DFT results

Q: What does HSE06 give for Al1 Ba3 F1 O4 (100) (Pnma) (top layer O (out of OF), then F (out of OF), 2 Ba, Al, 2 O, Ba, O, O, Ba, 2 O, Al, 2 Ba, OF, OF and 2 Ba, from the bulk band edges)?
A: The surface ionization potential is 5.40 eV.

Task: estimate the HSE06 result for the (11-20) surface of Mg2NiO3 (P-3m1) (7.5 Å film).
Answer: surface ionization potential 5.02 eV

Task: estimate the HSE06 result for the (001) surface of Ba2La(CO3)3F (P21/m) (ending in O over C, from the bulk band edges).
Answer: surface ionization potential 6.87 eV

Q: What does r2SCAN give for Ba1 Bi2 F8 (001) (C2/m) (top layer BaF2, then F, from the bulk band edges)?
A: The surface ionization potential is 6.38 eV.

Q: What does r2SCAN give for Cu2 Ge1 S4 Sr1 (10-10) (P3_221) (top layer half a layer of S, then S and Cu, from the bulk band edges)?
A: The surface ionization potential is 5.03 eV.

Task: estimate the PBEsol result for ordered Mg0.2Cd0.4Zn0.4Se (11-20) (R3m) (8.3 Å film).
Answer: surface ionization potential 5.79 eV

Task: estimate the r2SCAN result for Ag1 Cu1 Ga2 Se4 (101) (I-4) (top layer Se, then Ga, from the bulk band edges).
Answer: surface ionization potential 5.37 eV

Q: What does HSE06 give for Fe1 Te1 (001) (Cmme) (top layer Te, then 2 Fe, from the bulk band edges)?
A: The surface ionization potential is 5.16 eV.

Experimentally, Ca1 P2 Zn2 (P-3m1) has a surface ionisation energy of 5 eV (powder, photoelectron yield spectroscopy).
Q: What does HSE06 give for Ca1 P2 Zn2 (10-12) (P-3m1) (top layer half a layer of Ca, then Zn, from the bulk band edges)?
A: The surface ionization potential is 3.61 eV.

Task: estimate the r2SCAN result for O4 Sr1 Y2 (001) (Pnma) (top layer O, then O and Sr, from the bulk band edges).
Answer: surface ionization potential 5.62 eV

Task: estimate the r²SCAN+rVV10 result for P1 S4 Sc1 (010) (P-1) (top layer S, then S and P, from the bulk band edges).
Answer: surface ionization potential 6.77 eV

Task: estimate the HSE06 result for Ca2 Co1 O6 Sb1 (10-1) (P2_1/c) (top layer 2 O, then O, from the bulk band edges).
Answer: surface ionization potential 7.03 eV

Q: What does r2SCAN give for Be2 C1 (111) (Fm-3m)?
A: The surface ionization potential is 3.49 eV.

Task: estimate the r²SCAN+rVV10 result for Cd3 S2 Te1 (132) (Fdd2) (top layer Cd3 S2 Te1, then Cd3 S2 Te1, from the bulk band edges).
Answer: surface ionization potential 5.85 eV

Task: estimate the r2SCAN result for F4 Mg1 Sn1 (001) (P-1) (top layer Sn, then 2 F, from the bulk band edges).
Answer: surface ionization potential 6.12 eV

Q: What does HSE06 give for Cl1 Cu1 Hg1 S1 (011) (Pmma) (top layer Cl, then HgS2, from the bulk band edges)?
A: The surface ionization potential is 6.06 eV.

Task: estimate the r2SCAN result for ordered In0.5Al0.5F2 (010) (Imma).
Answer: surface ionization potential 4.01 eV

Q: What does r²SCAN+rVV10 give for ordered GaSe0.5S0.5 (0001) (P-3m1)?
A: The surface ionization potential is 6.04 eV.

Q: What does r²SCAN+D3(BJ)-ATM+SOC give for F6 Na2 Th1 (11-20) (P-31m) (11.3 Å film)?
A: The surface ionization potential is 8.47 eV.

Q: What does HSE06 give for Ba1 Cr1 F5 (001) (P2_12_12_1) (top layer 2 F, then BaF, from the bulk band edges)?
A: The surface ionization potential is 7.24 eV.

Q: What does r²SCAN+rVV10 give for ordered CuInTe1.5S0.5 (001) (C2) (top layer half a layer of Te, then Cu, from the bulk band edges)?
A: The surface ionization potential is 5.04 eV.

Q: What does HSE06 give for a (001) film of NdTeCl (about 8 Å thick, with Se for the outermost Te)?
A: The ionization potential is 6.36 eV.

Task: estimate the r2SCAN result for As1 Li1 Sr1 (010) (Pnma) (9.0 Å film).
Answer: surface ionization potential 3.16 eV

Task: estimate the HSE06 result for hexagonal delafossite CuScO2 (21-30) (top layer CuO2, then 2 Sc, from the bulk band edges).
Answer: surface ionization potential 5.13 eV